With DFT-r2SCAN, we obtain for strontium nitride chloride [R-3m] (remark: without LO-TO splitting) a top zone-centre optical mode of 393 cm-1.
With DFT-r2SCAN, we obtain for VZrSi2 [P4/mmm] (remark: without LO-TO splitting) a top zone-centre optical mode of 444 cm-1.
Calculations on AlB2-type niobium diboride [P6/mmm] with DFT-PBEsol (remark: without LO-TO splitting) yield a top zone-centre optical mode of 806 cm-1.
Calculations on 3C-SiC [F-43m] (-2% uniaxial strain along [110]) with DFT-PBEsol (remark: without LO-TO splitting) yield a top zone-centre optical mode of 807 cm-1. In the lab, unstrained SiC (3C (zinc blende), F-43m) shows a highest zone-centre phonon of 797.5 cm⁻¹ (292 K, FTIR reflectance).
With r2SCAN+rVV10, we obtain for sodium trifluoroberyllate [C222_1] (remark: without LO-TO splitting) a top zone-centre optical mode of 968 cm-1.
With DFT-PBEsol, we obtain for CdO [Fm-3m] (remark: without LO-TO splitting) a top zone-centre optical mode of 259 cm-1. When CdO (Fm-3m) is measured, the highest zone-centre phonon is 262 cm⁻¹ (rocksalt, infrared measurements).
With DFT-r2SCAN, we obtain for TiCa2O4 [P2_1/c] (remark: without LO-TO splitting) a top zone-centre optical mode of 827 cm-1.
Calculations on NiAs-type vanadium phosphide with DFT-PBEsol (remark: without LO-TO splitting) yield a top zone-centre optical mode of 426 cm-1.
Calculations on VRu3O6 [R3] with CHGNet 0.3.0 (machine-learned potential) (remark: without LO-TO splitting) yield a top zone-centre optical mode of 630 cm-1.
Calculations on antiperovskite InTi3C [Pm-3m] with DFT-PBEsol (remark: without LO-TO splitting) yield a top zone-centre optical mode of 661 cm-1.
Calculations on anti-CdCl2-type Cs2O [R-3m] (at 1.5 GPa) with DFT-PBEsol (remark: without LO-TO splitting) yield a top zone-centre optical mode of 292 cm-1.
With r2SCAN+rVV10, we obtain for matlockite lead chlorofluoride (remark: without LO-TO splitting) a top zone-centre optical mode of 299 cm-1.
Calculations on cubic ceria (pressure: 6 GPa) with DFT-PBEsol (remark: without LO-TO splitting) yield a top zone-centre optical mode of 455 cm-1. As measured, CeO2 (cubic fluorite, Fm-3m) at ambient pressure has a highest zone-centre phonon of 464 cm⁻¹ (ceramic, 300 K, Raman scattering).
Calculations on HgBeS2 [P-4m2] with PET-MAD-S 1.6 (machine-learned potential) (remark: without LO-TO splitting) yield a top zone-centre optical mode of 545 cm-1.
With DFT-r2SCAN, we obtain for SnGaSrH [P3m1] (remark: without LO-TO splitting) a top zone-centre optical mode of 1250 cm-1.
With DFT-r2SCAN, we obtain for hcp magnesium (+1% equibiaxial strain in (0001)) (remark: without LO-TO splitting) a top zone-centre optical mode of 263 cm-1. When unstrained Mg (hcp, P63/mmc) is measured, the highest zone-centre phonon is 7.23 THz (290 K, Γ3+ mode, from force-constant fit to measured phonon data).
Calculations on SnPb2SeTe2 [Imm2] with PET-OMat-S (machine-learned potential) (remark: without LO-TO splitting) yield a top zone-centre optical mode of 112 cm-1.
Calculations on NiRu2 [P-3m1] with PET-OMat-S (machine-learned potential) (remark: without LO-TO splitting) yield a top zone-centre optical mode of 241 cm-1.
With DFT-PBEsol, we obtain for rock-salt NaBr [Fm-3m] (at 2 GPa) (remark: without LO-TO splitting) a top zone-centre optical mode of 168 cm-1. In experiments on NaBr (Fm-3m), the highest zone-centre phonon is 135 cm⁻¹ (film, far-infrared transmission).
With DFT-PBEsol, we obtain for Na2KSb [Fm-3m] (pressure: 3 GPa) (remark: without LO-TO splitting) a top zone-centre optical mode of 174 cm-1.
With MEAM (force field), we obtain for hcp yttrium (+1.5% equibiaxial strain in (0001)) (remark: without LO-TO splitting) a top zone-centre optical mode of 136 cm-1.
With DFT (LDA), we obtain for SnNi2Ag [Fm-3m] (remark: without LO-TO splitting) a top zone-centre optical mode of 216 cm-1.
Calculations on LiBr3·2H2O [P1] with r2SCAN+rVV10 (remark: without LO-TO splitting) yield a top zone-centre optical mode of 3710 cm-1.
With DFT-PBEsol, we obtain for AgCuTi [P3m1] (remark: without LO-TO splitting) a top zone-centre optical mode of 243 cm-1.